First-principles data

Co₄Ni₄TiZn₄Zr₃ [I4̄2m] / r²SCAN / volume per atom: 13 Å^3/atom
copper cadmium aluminum telluride (CuCdAlTe₃) [Cm] / HSE06 / volume per atom: 30 Å^3/atom
AlBiO3 [C2/m] / PET-OMat-S+D3(BJ) (machine-learned potential) / volume per atom: 12 Å^3/atom
LaNi₄Ga₈ intermetallic [I4/mmm] / r²SCAN / volume per atom: 15 Å^3/atom
Pb2ZrTiN4 [P4mm] / GGA-PBEsol / volume per atom: 15 Å^3/atom
Ba₉Ge₄O [I4/m] / HSE06 / volume per atom: 36 Å^3/atom
TiCd intermetallic [P4/nmm] / MACE-MPA-0 (machine-learned potential) / volume per atom: 19 Å^3/atom [experiment: volume 18.88 Å³/atom (diffraction)]
SrMgAg₅ intermetallic [I4̄m2], ε_biax = -1% in the (001) plane / PET-MAD-S 1.6 (machine-learned potential) / volume per atom: 20 Å^3/atom
Bi₂GeO₅ [Pnma] / r²SCAN / volume per atom: 15 Å^3/atom [experiment: volume 13.78 Å³/atom (diffraction)]
strontium calcium antimonide (SrCa₃Sb₈) [Cm] / HSE06 / volume per atom: 30 Å^3/atom
niobium chloride (NbCl₅) [P2₁/c] / r2SCAN+rVV10 / volume per atom: 26 Å^3/atom [experiment: volume 26.72 Å³/atom (diffraction)]
Heusler Cu₂InTi / r²SCAN / volume per atom: 15 Å^3/atom [experiment: volume 15.05 Å³/atom (diffraction)]